Calculated properties

Q: What does LAK give for HfRu3 (#221)?
A: The electronic DOS in a window of about ±0.2 eV centered on the Fermi energy is 1.100 states/eV per atom and the mean Fermi speed is 4.733 10⁵ m/s.

Task: estimate the r2SCAN+D3(BJ) result for NbRuRhCu (#99) (lattice parameters set to NbRuRhAl values).
Answer: electronic DOS in a window of about ±0.2 eV centered on the Fermi energy 0.552 states/eV per atom and mean Fermi speed 3.916 10⁵ m/s

Task: estimate the PBEsol result for Heusler ScPd2Al (#225).
Answer: electronic DOS in a window of about ±0.2 eV centered on the Fermi energy 0.476 states/eV per atom, mean Fermi speed 6.336 10⁵ m/s, polycrystalline shear modulus in the Voigt-Reuss-Hill approximation 42.30 GPa, Young's modulus (Voigt–Reuss–Hill average) 115.7 GPa, C11 181.0 GPa and C12 128.2 GPa

Task: estimate the optB88-vdW result for ZnSiS3 (#160).
Answer: electronic DOS in a window of about ±0.2 eV centered on the Fermi energy 0.248 states/eV per atom

Task: estimate the LDA result for HfMoSi2 (#25).
Answer: electronic DOS in a window of about ±0.2 eV centered on the Fermi energy 0.430 states/eV per atom, mean Fermi speed 5.664 10⁵ m/s, polycrystalline shear modulus in the Voigt-Reuss-Hill approximation 75.57 GPa, Young's modulus (Voigt–Reuss–Hill average) 198.2 GPa, VRH Poisson's ratio 0.311 and longitudinal sound speed in the polycrystalline material 5.582 km/s

Task: estimate the PBE result for rock salt zirconium(IV) carbide.
Answer: electronic DOS in a window of about ±0.2 eV centered on the Fermi energy 0.151 states/eV per atom, mean Fermi speed 5.602 10⁵ m/s, isotropically averaged Drude plasma energy 3.175 eV and ⟨ρλ⟩ (orientational average) 31.42 10⁻¹⁶ Ω m²

Task: estimate the r²SCAN result for ZrRuSi (#216).
Answer: electronic DOS in a window of about ±0.2 eV centered on the Fermi energy 1.382 states/eV per atom, mean Fermi speed 2.960 10⁵ m/s, isotropically averaged Drude plasma energy 4.700 eV and ⟨ρλ⟩ (orientational average) 7.922 10⁻¹⁶ Ω m²

Task: estimate the PBEsol result for TiAg3 (P4/mmm).
Answer: electronic DOS in a window of about ±0.2 eV centered on the Fermi energy 0.806 states/eV per atom, mean Fermi speed 3.880 10⁵ m/s, polycrystalline shear modulus in the Voigt-Reuss-Hill approximation 35.07 GPa, Young's modulus (Voigt–Reuss–Hill average) 96.04 GPa, C11 172.1 GPa and C12 87.40 GPa

Q: What does AM05 give for B1 scandium monoarsenide?
A: The electronic DOS in a window of about ±0.2 eV centered on the Fermi energy is 0.140 states/eV per atom, the isotropically averaged Drude plasma energy is 3.163 eV and the ⟨ρλ⟩ (orientational average) is 36.49 10⁻¹⁶ Ω m².

Q: What does PBEsol give for Ir (iridium)?
A: The electronic DOS in a window of about ±0.2 eV centered on the Fermi energy is 0.919 states/eV per atom, the mean Fermi speed is 7.843 10⁵ m/s, the polycrystalline shear modulus in the Voigt-Reuss-Hill approximation is 243.8 GPa, the Young's modulus (Voigt–Reuss–Hill average) is 605.2 GPa, the C11 is 648.7 GPa and the C12 is 259.8 GPa.
Measurements on Ir (Fm-3m) find a shear modulus of 208.88 GPa (A1 (fcc)), a Young's modulus of 510 GPa, a C11 of 580 GPa (single crystal, 300 K) and a C12 of 249 GPa (fcc).

Q: What does PBE+D3(BJ)+SOC give for NiAs-type SnCu?
A: The electronic DOS in a window of about ±0.2 eV centered on the Fermi energy is 0.313 states/eV per atom and the mean Fermi speed is 11.12 10⁵ m/s.

Task: estimate the RPBE result for NiAl2 (#164).
Answer: electronic DOS in a window of about ±0.2 eV centered on the Fermi energy 0.404 states/eV per atom and mean Fermi speed 6.067 10⁵ m/s

Q: What does LDA give for B1 zirconium(III) nitride?
A: The electronic DOS in a window of about ±0.2 eV centered on the Fermi energy is 0.317 states/eV per atom, the mean Fermi speed is 10.59 10⁵ m/s, the polycrystalline shear modulus in the Voigt-Reuss-Hill approximation is 165.4 GPa, the Young's modulus (Voigt–Reuss–Hill average) is 415.7 GPa, the C11 is 618.6 GPa and the C12 is 117.4 GPa.
Experiment gives ZrN (Fm-3m) a shear modulus of 157 GPa (cubic rocksalt), a Young's modulus of 510 GPa (fcc), a C11 of 471 GPa (295 K, neutron scattering) and a C12 of 88 GPa (rock salt).

Q: What does LDA give for RuO2 (ruthenia) (#136)?
A: The electronic DOS in a window of about ±0.2 eV centered on the Fermi energy is 0.545 states/eV per atom.

Task: estimate the PBEsol result for NiAgRu2 (#139).
Answer: electronic DOS in a window of about ±0.2 eV centered on the Fermi energy 1.250 states/eV per atom, mean Fermi speed 3.526 10⁵ m/s, polycrystalline shear modulus in the Voigt-Reuss-Hill approximation 81.49 GPa, Young's modulus (Voigt–Reuss–Hill average) 219.9 GPa, C11 344.0 GPa and C12 217.4 GPa

Task: estimate the LDA result for rock salt indium monoantimonide.
Answer: electronic DOS in a window of about ±0.2 eV centered on the Fermi energy 0.632 states/eV per atom and mean Fermi speed 10.11 10⁵ m/s